crystal & space group & case & measured & functional & remark & result \\
\hline
HoTaO4 (holmium tantalum oxide) & P2/c & - & - & r2SCAN shifted to the HSE06 gap & - & refractive index at 589 nm (at 15° from c) 2.02; refractive index at 589 nm (along b) 2.05; refractive index at 589 nm (at 21° from a) 2.14 \\
SnGe3 (tin germanide) & P-4m2 & - & - & DFT-r2SCAN & - & mean on site force constant (Sn) 168 N/m; mean on site force constant (Ge) 161 N/m \\
Ac2SH4 & R-3m & - & - & DFT-PBEsol & - & lowest optical phonon at the zone centre (negative if imaginary) 65.18 cm⁻¹; mean electronic relative permittivity 6.442; long-wavelength refractive index (mean over directions) 2.538; birefringence (extraordinary less ordinary index) -0.059 \\
CuPS3 & P42/mnm & at 4 gigapascals & - & SevenNet-l3i5 (machine-learned potential) & - & volume 18.9 Å³ per atom \\
IrCaBO5 & P-1 & - & - & DFT-r2SCAN & - & plasma frequency 1.16 eV; rms Fermi velocity 1.67 ×10⁵ m/s; resistivity times mean free path 69.7 ×10⁻¹⁶ Ω m²; lowest plasma frequency 0.42 eV; highest plasma frequency 1.63 eV; resistivity times mean free path along best axis 38.7 ×10⁻¹⁶ Ω m² \\
stannite-type CuMn2InSe4 & I-42m & -1.5% biaxial strain in the (001) plane & - & DFT-HSE06 & - & calculated band gap 1.91 eV \\
LiRh2Bi & Fm-3m & - & - & DFT-r2SCAN & - & bulk modulus 142 GPa \\
AgCsP2O6 & P21/c & - & - & DFT-r2SCAN & - & elastic constant (C11) 43.2 GPa; elastic constant (C12) 25.1 GPa; elastic constant (C13) 26.5 GPa; elastic constant (C22) 64.4 GPa; elastic constant (C23) 36.9 GPa; elastic constant (C33) 52.2 GPa \\
Sr4SbPO & I4mm & - & - & r2SCAN+rVV10 shifted to the HSE06 gap & - & refractive index at long wavelengths 2.60; electronic permittivity 6.73; refractive index at 589 nm 3.00; birefringence at long wavelengths 0.049; birefringence at 589 nm 0.154; onset of direct absorption at 1 per μm 1.83 eV \\
ZnCd3Se3Te & Pm & -2.4% equibiaxial strain in (010) & - & PET-MAD-S 1.6 (machine-learned potential) & - & lowest optical phonon at the zone centre (negative if imaginary) 34.03 cm⁻¹ \\
TaCoB2 (tantalum cobalt boride) & Pnma & - & - & DFT-r2SCAN & metallic, and in good metals electrons carry most of the heat & bulk over shear modulus 1.62; longitudinal sound speed 7.04 km/s; transverse sound speed 4.09 km/s; mean sound speed 4.54 km/s; Debye temperature 641 K; minimum lattice thermal conductivity 1.9 W/(m K) \\
Cs2HfI6 & Fm-3m & - & - & DFT-r2SCAN & - & r2SCAN gap without the coupling 2.43 eV \\
VAg2PO6 & C2/m & at 6 gigapascals & - & DFT-PBEsol & without LO-TO splitting & highest zone-center phonon 1061 cm⁻¹ \\
(001)-oriented antiferroelectric NaCN surface & - & thickness t = 19.4 Å & - & MS1 & - & surface electron affinity 2.38 eV \\
Sc3MnS4 (scandium manganese sulfide) & Pm-3m & - & - & PET-OMat-S (machine-learned potential) & - & volume 17.6 Å³ per atom \\
Cu2CoSiO5 & C2/m & double counting: fixed, bands: r2scan, kelvin: 600 & - & r2SCAN+DMFT at 600 K with a fixed double counting, paramagnetic & - & paramagnet's gap by DMFT 2.04 eV; paramagnet's largest lasting local moment along one axis by DMFT 2.81 μB; largest instantaneous local moment along one axis by DMFT 2.84 μB \\
Ca2Ni3AuGe4 (calcium nickel gold germanide) & P-4m2 & - & - & DFT-r2SCAN & - & reflectance (450 nm) 44 %; reflectance (550 nm) 53 %; reflectance (633 nm) 60 %; reflectance (650 nm) 61 % \\
PtRuO4 & I41md & - & - & LAK & - & density 9.00 g/cm³ \\
Nb2K3AsSe11 & Cc & - & - & rVV10 & - & calculated least direct gap 1.12 eV \\
K2CdGeS4 & I-4 & on the lattice of K2CdGeSe4 & - & DFT-r2SCAN & - & lowest optical phonon at the zone centre (negative if imaginary) 42.48 cm⁻¹; mean electronic relative permittivity 4.092; long-wavelength refractive index (mean over directions) 2.023; birefringence (extraordinary less ordinary index) -0.098 \\
BaCu2O3 (barium copper oxide) & Cmmm & - & - & PBEsol+DMFT & - & largest lasting moment of a d shell in the paramagnet 0.791 μB; largest instantaneous moment of a d shell 0.921 μB \\
V3Fe2Ru2 & R-3m & - & - & DFT-r2SCAN & - & volume 12.9 Å³ per atom \\
intermetallic Ru3PdAl4 & Pmmm & - & - & DFT-r2SCAN & - & volume 13.4 Å³ per atom \\
ZnMoN2 & P63/mmc & holes & - & HSE06 with spin–orbit coupling & - & Seebeck coefficient at 300 K (doping 1e+18 per cm³) 446 μV/K; Seebeck coefficient at 300 K (doping 1e+19 per cm³) 250 μV/K; Seebeck coefficient at 300 K (doping 1e+20 per cm³) 89 μV/K; Seebeck coefficient at 300 K (doping 1e+21 per cm³) 22 μV/K \\
Sc3Zr3MnAs2 & P-62m & - & - & DFT-r2SCAN & - & volume 20.4 Å³ per atom \\
V7Ge (vanadium germanide) & Pm-3 & - & - & r2SCAN+SOC & - & formation energy -0.21 eV per atom \\
C6H7NO3 & P21/m & at 6 gigapascals & C6H7NO3 (P21/m) at ambient pressure: volume = 9.54 Å³/atom (200 K, diffraction) & r2SCAN+D3(BJ) & - & volume 7.3 Å³ per atom \\
RuTl3Br2F6 & C2/m & - & - & DFT-r2SCAN & - & field gradient Vzz (Ru) -2.65 ×10²¹ V/m²; field gradient's asymmetry (Ru) 0.34; quadrupole coupling size (Ru) 29.5 MHz; highest NQR line (Ru) 8.65 MHz; field gradient Vzz (Br) 11.3 ×10²¹ V/m²; field gradient's asymmetry (Br) 0.16 \\
Zn2Mg4S3Te3 & P3m1 & in the unit cell of Cd4Zn2S3Te3 & - & DFT-HSE06 & - & calculated band gap 2.11 eV \\
intermetallic CaZn2 & P63/mmc & - & - & DFT-r2SCAN & - & density 4.87 g/cm³; energy above competing phases 21 meV/atom; cohesive energy 1.97 eV/atom; states at Fermi level 0.43 per eV per atom \\
RbAgPaTe3 (rubidium silver protactinium telluride) & P21/m & - & - & r2SCAN+rVV10 shifted to the HSE06 gap & - & refractive index at long wavelengths 2.57; electronic permittivity 6.62; refractive index at 589 nm 2.84; birefringence at long wavelengths 0.231; birefringence at 589 nm 0.369; onset of direct absorption at 1 per μm 1.51 eV \\
(111)-oriented B2 CoSi surface & - & outermost layer half a layer of Si, subsurface Co & CoSi (P213): work function = 4.87 eV (polycrystal) & DFT-r2SCAN & - & work function 4.81 eV \\